Simulation summary

Task: estimate the r2SCAN result for Zr2FePd [P4/mmm].
Answer: log moment slope with log volume 2.02 and hydrostatic bulk modulus 133 GPa

Q: What does r2SCAN give for the neutral V_Al defect in Ta4AlC3 MAX phase (Al-rich)?
A: The unrelaxed formation energy is 2.01 eV and the change of net moment is 0.0 μB.

Task: estimate the PBEsol result for Li2CdSiS2Se2 [Cc] (+1.5% biaxial strain in the (001) plane).
Answer: hole mass (harmonic mean over directions) 0.783 m_e, energy relative to the unstrained cell 2.252 meV/atom and mean in-plane stress, positive in tension 1.160 GPa

Q: What does r2SCAN give for Y2Mn2O7 [Fd-3m]?
A: The volume is 11.0 Å³/atom.
Experimentally, it has a volume of 11.06 Å³/atom (298 K, diffraction).

Task: estimate the HSE06 result for RbLaSi2Te2O12 [C2].
Answer: calculated least direct gap 4.50 eV

Task: estimate the r2SCAN+rVV10 result for C14H12O8SZn [P2/c].
Answer: energy above hull 194 meV/atom, cohesive energy 5.05 eV/atom and density 1.95 g/cm³

Task: estimate the r2SCAN result for Mg5Zn [Pmma].
Answer: shear modulus 20.7 GPa, Young's modulus 53.6 GPa, Poisson ratio 0.29, density 2.47 g/cm³, hydrostatic bulk modulus 43.1 GPa and universal anisotropy index 0.33

Q: What does r2SCAN give for Tc2O3F2 [P-1]?
A: The hole mass (at 8° from [110]) is 1.6 m_e, the hole mass (at 21° from [1−10]) is 9.2 m_e and the hole mass (at 16° from the normal to the ab plane) is 13 m_e.

Q: What does r2SCAN give for CaAgInF6 [P42nm]?
A: The Debye temperature is 252 K and the minimum lattice thermal conductivity is 0.71 W/(m K).

Q: What does r2SCAN give for CoRuIr3 [C2/m] (remark: metallic, and in good metals electrons carry most of the heat)?
A: The bulk over shear modulus is 2.02, the longitudinal sound speed is 5.45 km/s, the transverse sound speed is 2.98 km/s, the mean sound speed is 3.32 km/s, the Debye temperature is 415 K and the minimum lattice thermal conductivity is 1.1 W/(m K).

Task: estimate the HSE06+D3(BJ) result for the neutral V_Sb defect (site 2 of 3) in InSb3S2Te4 [P1] (30-atom cell, from the pure elements) (remark: doubtful: it includes the strain energy of another functional's geometry).
Answer: formation energy 2.08 eV

Task: estimate the r2SCAN + spin-orbit coupling result for holes in CaV2O6 [C2/m] (remark: The holes are so heavy that they may hop rather than move in bands, which the calculation assumes).
Answer: highest power factor over relaxation time (300 K) 19 ×10¹⁰ W/(m K² s), highest power factor over relaxation time (600 K) 22 ×10¹⁰ W/(m K² s) and highest power factor over relaxation time (900 K) 22 ×10¹⁰ W/(m K² s)